{"compound": "GdMo2Al4", "space_group": "I4/mmm", "method": "a learned potential, at 300 K with vibrations, on a structure that the potential relaxed and DFT didn't", "V(300 K) from an ML potential including phonons [Å³ per atom]": 17.30}
{"compound": "Hf2Zr3Rh3N", "space_group": "P63/mcm", "method": "a learned potential, at 300 K with vibrations, on a structure that the potential relaxed and DFT didn't", "V(300 K) from an ML potential including phonons [Å³ per atom]": 16.90}
{"compound": "Li6AuZn", "space_group": "Pm-3", "method": "a learned potential, at 300 K with vibrations, on a structure that the potential relaxed and DFT didn't", "V(300 K) from an ML potential including phonons [Å³ per atom]": 16.58}
{"compound": "NdGdO3", "space_group": "P3m1", "method": "a learned potential, at 300 K with vibrations, on a structure that the potential relaxed and DFT didn't", "V(300 K) from an ML potential including phonons [Å³ per atom]": 14.62}
{"compound": "Y3Pd4Ag4Sb4", "space_group": "P-43m", "method": "a learned potential, at 300 K with vibrations, on a structure that the potential relaxed and DFT didn't", "V(300 K) from an ML potential including phonons [Å³ per atom]": 20.32}
{"compound": "Ca2La2Sb3", "space_group": "I213", "method": "a learned potential, at 300 K with vibrations, on a structure that the potential relaxed and DFT didn't", "V(300 K) from an ML potential including phonons [Å³ per atom]": 31.63}
{"compound": "BaCu2Ge2O7", "space_group": "Pnma", "method": "a learned potential, at 300 K with vibrations, on a structure that the potential relaxed and DFT didn't", "V(300 K) from an ML potential including phonons [Å³ per atom]": 13.83, "experiment": "volume = 13.83 Å³/atom (diffraction)"}
{"compound": "HoPd4Ge3", "space_group": "P4/mmm", "method": "a learned potential, at 300 K with vibrations, on a structure that the potential relaxed and DFT didn't", "V(300 K) from an ML potential including phonons [Å³ per atom]": 17.20}